Computed values

Formula	Space group	Case	Functional	Remark	Result	experiment
orthorhombic NiS2	Pnnm, No. 58	-	r²SCAN	-	min ω_opt(Γ) 124 cm⁻¹; maximum zone-center phonon frequency without the nonanalytic correction 496 cm⁻¹	NiS2 (Pa-3): highest zone-centre phonon = 490 cm⁻¹ (Raman)
monoclinic ScInSi2O7	C2, No. 5	-	r²SCAN+rVV10	-	formation energy per atom -3.06 eV per atom	-
film of tetragonal BaO2(001) on hexagonal CaP(10-10)	-	-	r²SCAN+rVV10	-	separation work 1.69 J/m2; shortest nearest-neighbour distance across the interface 1.59 Å; interfacial dipole energy -0.17 eV	-
film of cubic Au(111) on trigonal CaMg2As2(10-11), fit 3	-	-	r²SCAN+rVV10	-	shortest nearest-neighbour distance across the interface 2.57 Å; interfacial dipole energy 1.97 eV	-
double perovskite Sr2LuIrO6	-	-	HSE	-	calculated lowest direct bandgap 1.15 eV	-
cubic LiInRh4O8	F-43m, No. 216	electrons	r²SCAN+SOC	The undoped crystal's own electrons and holes change the coefficient by 10 μV/K or more up to 10¹⁸ per cm³ at 900 K, and the second set's often at heavier doping and lower temperature too. Those values hang on the gap, and on giving electrons and holes the same relaxation time. r2SCAN usually makes a gap too narrow. HSE06 gives these bands a gap of 2.36 eV	maximum S²σ/τ at 300 K 8.9 ×10¹⁰ W/(m K² s); maximum S²σ/τ at 600 K 24 ×10¹⁰ W/(m K² s); maximum S²σ/τ at 900 K 40 ×10¹⁰ W/(m K² s)	-
Cu3SbTeS3	R3m	-	HSE	-	volume per atom 21.5 A^3/atom	-
orthorhombic LiSrBi	Pnma, No. 62	-	r²SCAN+rVV10	-	Li a-axis RMS displacement at 298 K 0.174 Å; rms displacement u_rms of Li along [010] at T = 298 K 0.130 Å; u_rms,∥c(Li, 298 K) 0.133 Å; Sr a-axis RMS displacement at 298 K 0.104 Å; rms displacement u_rms of Sr along [010] at T = 298 K 0.109 Å; u_rms,∥c(Sr, 298 K) 0.118 Å	-
rock-salt CaO	Fm-3m	-	r²SCAN+U, scaled to measurement	-	r2SCAN+U-derived photon energy of Mn(II) emission 2.03 eV	-
TbAu2Si2	I4/mmm	-	r²SCAN	-	volume per atom 18.4 A^3/atom	-
orthorhombic MnCo	Pmma, No. 51	-	GGA-PBEsol	-	average DOS within approximately ±0.2 eV of the Fermi level 0.971 states/eV per atom; average band velocity magnitude at EF 2.807 10⁵ m/s	-
tetragonal Zr3Ir2Zn	P4/mmm, No. 123	-	r²SCAN	-	volume per atom 18.0 A^3/atom	-
Ho2MgGe2	P4/mbm	-	r²SCAN	-	density of states at the Fermi energy 0.25 per eV per atom	-
trigonal Sc3As2S	P-3m1, No. 164	-	r²SCAN	-	calculated bandgap 0.00 eV	-
Ca2FeO3	Immm	-	vdW-DF2	-	average DOS within approximately ±0.2 eV of the Fermi level 0.384 states/eV per atom; spin polarization near EF -88.96 %; largest atomic spin magnetic moment 1.803 Bohr magnetons	-
monoclinic MgCrAs2O7	P21/c, No. 14	-	r²SCAN+U	-	E_above_hull 108 meV per atom; volumetric mass density 4.14 g/cc	-